## Nb2WO6 (P42/mnm, tetragonal)
r2SCAN+U results
me*: 1.10 m_e

## wolframite-type nickel molybdate, -1% biaxial strain in the (010) plane
HSE06 results
remark: not the ground state
total magnetic moment per atom: 0.33 μB per atom

## Sr5Ge2N6 (C2/c, monoclinic), Ge(i)
r2SCAN with HSE06 band edges results
remark: further charges may be stable
unpaired-electron count n_unp at a net charge of +4: 0.00
unpaired-electron count n_unp at a net charge of +2: 0.00
unpaired-electron count n_unp at a net charge of -1: 1

## Zr6CuAl (I4/mmm, tetragonal)
r2SCAN results
plasma frequency ωp: 3.72 eV
√⟨v_F²⟩: 3.37 ×10⁵ m/s
ρ0λ product: 12.9 ×10⁻¹⁶ Ω m²
ωp,min: 2.64 eV
largest principal value of ωp: 4.15 eV
product of resistivity and electron mean free path along the most favourable axis: 10.2 ×10⁻¹⁶ Ω m²

## ThOs2Si2 (I4/mmm)
rev-vdW-DF2 results
E_form: -0.75 eV per atom

## niobium oxide diiodide (NbOI2) (C2/m, monoclinic)
HSE06+D3 results
highest zone-center phonon frequency of the computed cell: 283.5 cm-1

## silver thioarsenate (Ag3AsS4) (Pmn21, orthorhombic)
r2SCAN results
bulk modulus K: 47 GPa

## Sr2Co2Ge2C (C2/m, monoclinic)
r2SCAN results
shear modulus: 38.2 GPa
tensile modulus: 95.1 GPa
Poisson's ratio: 0.24
ρ: 5.62 g/cm³
K: 60.1 GPa
A^U: 1.2

## moganite (silica), electrons in the conduction band
HSE06+SOC results
absolute Seebeck coefficient S(T = 900 K) at doping level N = 1e+18 cm⁻³: -546 μV K⁻¹
absolute Seebeck coefficient S(T = 900 K) at doping level N = 1e+19 cm⁻³: -350 μV K⁻¹
absolute Seebeck coefficient S(T = 900 K) at doping level N = 1e+20 cm⁻³: -165 μV K⁻¹

## SrRuGa2 (R-3m, rhombohedral)
r2SCAN results
bulk modulus K: 75 GPa

## Hf2Ni2Sb (P4/mbm, tetragonal)
r2SCAN results
atomic volume: 16.8 Å3/atom

## YVSe4 (I41/a, tetragonal)
HSE06 results
a: 6.380 angstrom
unit cell dimension c: 14.70 angstrom
ρ: 5.060 g/cm³
mean NN distance: 2.386 angstrom
average nearest-neighbor distance around Y (CN = 8): 2.995 angstrom

## vanadium pentoxide (V2O5) (C2/m, monoclinic)
HSE06 results
optical dielectric constant: 4.76
RI: 2.18
optical birefringence: 0.397
sub-gap reflectivity R: 0.138
electronic part of the polarisability (αel): 11.5 Å³ per formula unit
measured: V2O5 (Pmmn): electronic permittivity 4, refractive index 2.42

## half-Heusler MgPtSb
r2SCAN results
average Bader volume of Mg: 6.0 Å3
average Bader volume of Pt: 29.6 Å3
average Bader volume of Sb: 26.7 Å3

## ferrite (iron)
vdW-DF-cx results
total magnetic moment per atom: 2.15 μB per atom
measured: saturation moment per atom 2.22 μB (magnetization)

## Ca9In4 (I4/m, tetragonal), (101) facet, 4.9 Å film
r2SCAN results
E_surf: 0.58 J/m2